Calculated properties

r²SCAN+rVV10 gives Th(NO₃)₂(OH)₂·2H₂O (space group C2/c, No. 15) an effective mass of electrons of 6.40 m0.
r2SCAN meta-GGA predicts that TiTaWRh (space group P4mm, No. 99) has a perceptual lightness L* of 83, a colour parameter a* of 1, a b* coordinate in CIELAB colour space of 5 and a CIELAB chroma of 6.
r²SCAN+rVV10 gives RuBi₄Br₂ (space group C2/m, No. 12) an electron effective mass parallel to the layers of 0.84 m0, a density of states effective mass for electrons of 0.92 m0, a N_C (300 K) of 2.2e+19 per cm³, an energy offset of the second conduction band from the first of 0.28 eV, a valence-band hole effective mass of 3.2 m0 and a hole effective mass parallel to the layers of 2.1 m0.
DD-RSH-CAM gives a P_N center in alpha-trisilicon tetranitride (crystallographic site 6c, frac. coords. [0.0, 0.69, 0.04]) (remark: further charges may be stable) a 0–0 transition energy for electron capture starting from charge state +1 of 5.64 eV, an E_rel (e⁻ capture at q = +1) of 0.81 eV, an average phonon energy ⟨ħω⟩ for electron trapping at a defect of charge +1 of 85 meV, a lower bound on the HR factor for electron capture at charge +1 of 9.5, a classical activation energy for non-radiative electron capture by a centre of charge +1 of 7.25 eV and an E_em (radiative e⁻ capture, initial charge +1) of 4.83 eV.
HSE06+D3 gives ZnBe3Te4 (space group Pmn21) a calculated smallest direct gap of 2.68 eV, a calculated band-gap energy (incl. SOC) of 2.16 eV, a density of 5.52 g/cm3 and a formation energy ΔE_cp relative to the most competing phases of 16 meV per atom.
HSEsol gives Mn₂GaAlSi₂ (space group P4mm, No. 99) a calculated smallest direct gap of 2.01 eV and a density of 6.27 g/cm3.
r2SCAN meta-GGA predicts that La2CuO4 (space group Cmce) (+1.5% uniaxial strain along [010]) has a cell volume per atom of 13.7 A^3/atom. When unstrained La2CuO4 (Cmce) is measured, the volume is 13.63 Å³/atom (diffraction).
r2SCAN meta-GGA predicts that Y₆Ge₂PS₃ (space group C2/m, No. 12) has a g(E_F) of 0.18 per eV per atom.
r2SCAN meta-GGA gives Li₄NiCuGa₂ (space group P4̄m2, No. 115) a bare intraband plasma frequency ħω_p of 6.62 eV, a minimum unscreened ħω_p over polarizations of 6.23 eV, a lowest volume plasmon energy E_p of 13.77 eV, a plasmonic figure of merit −ε′/ε″ at 633 nm of 1.2, a percentage of solar radiation absorbed by an opaque slab of 22 % and a visible transmittance T_vis at a film thickness of 10 nm of 39 %.
r²SCAN with HSE06 band edges gives a Se_Te center in Cu₂MgSiTeSe₃ (space group Cm, No. 8) (growth conditions most conducive to defect formation) (remark: Its formation energy is below zero at every Fermi level, so either the crystal takes up this defect in bulk, or a competing phase that would limit it isn't listed) a defect formation energy at mid-gap of -0.18 eV.
DD-RSH-CAM predicts that a v_O center in Ca₂ZrTiSi₂O₁₀ (space group P1̄, No. 2) (lattice site 2i, frac. coords [0.27, 0.39, 0.11]) (remark: further charges may be stable) has a transition level ε(2+/1+) measured from the VBM of 4.66 eV, a transition level ε(2+/1+) measured down from the CBM of 2.27 eV, a transition level ε(1+/0) measured from the VBM of 5.72 eV and a transition level ε(1+/0) measured down from the CBM of 1.22 eV.
r2SCAN meta-GGA gives TiPt₂Al₂ (space group Pmmn, No. 59) an average partial charge on titanium by Bader partitioning of 1.58 e, an average partial charge on platinum by Bader partitioning of -2.71 e and an average partial charge on aluminum by Bader partitioning of 1.92 e.
r²SCAN+U predicts that BaCaWF₇ (space group P2₁/c, No. 14) has a total magnetic moment per atom of 0.00 μ_B/atom.
r2SCAN meta-GGA gives Y₃AlN (space group Pm3̄m, No. 221) an incompressibility of 93 GPa.
r2SCAN meta-GGA predicts that LiNO3 (space group R-3c) has a N 2p electron count per atom (filled states) of 1.8, a centre of gravity of the occupied N 2p states with respect to the top of the valence band of -7.73 eV, an O 2p electron count per atom (filled states) of 4.5 and a centre of gravity of the occupied O 2p states with respect to the top of the valence band of -3.15 eV.
r2SCAN meta-GGA gives ScMg₅Ag₄ (space group P4/mmm, No. 123) a bandwidth of hyperbolic dispersion of 0.00 eV and an average interband ε₂ between 800 and 2500 nm of 35.